DFT results

compound	symmetry	system	theory	volume [Å³/atom]	expt.
MgRh6Sb4	P-6m2	-	r2SCAN	18	-
CuGaGe2P4	I-4, No. 82	-	r2SCAN+rVV10	19	-
LiBaP7	Ama2, No. 40	-	r2SCAN	24	-
HfTaC2	P4/nmm, No. 129	-	r2SCAN	12	-
KUS2	R-3m, No. 166	-	r2SCANh	28	-
K2CmF6	Immm	-	r2SCAN	17	-
Mg2Hg	P-62m, No. 189	-	r2SCAN	21	Mg2Hg (Pnma): volume 21.05 Å³/atom (diffraction)
Zr6FeSn2	P-62m	-	r2SCAN	22	-
LiRuSe2	Cm, No. 8	no spin	r2SCAN	20	-
LuAuAl	P-6m2, No. 187	-	r2SCAN	20	-
PbSnF8	Pmma	-	r2SCAN+rVV10	12	-
Li2GeTeO6	R3, No. 146	no spin	r2SCAN	9	-
LiBC	P63/mmc	at 3 GPa	r2SCAN	7	-
Zn4S3O	P-43m	-	PBE	18	-
CaCrN2	I-42d, No. 122	-	r2SCAN	13	-
MgZnO2	R-3m	+4.5% biaxial strain in the (0001) plane	r2SCAN+D3(BJ)	10	-